Simulation summary

Crystal & Space group & System & experiment & Method & DMFT spectral gap in the paramagnetic state [eV] & DMFT mass enhancement & Sommerfeld coefficient γ per formula unit from DMFT [mJ/(mol K²)] & Largest long-lived local moment of the paramagnet along a single axis from dynamical mean-field theory [μB] & Largest instantaneous local magnetic moment along one axis from DMFT [μB] \\
\hline
rhombohedral LaNiO$_3$ & R$\bar{3}$c, No. 167 & double counting: following, kelvin: 600 & LaNiO3 (R-3c): band gap = 0 eV (a metal, no gap), Sommerfeld coefficient = 11.7 mJ/(mol K²) (on a single crystal) & PBEsol+DMFT at 600 K with no U on the anions, paramagnetic & 0.0 & 2.2 & 9.9 & 0.5 & 1.33 \\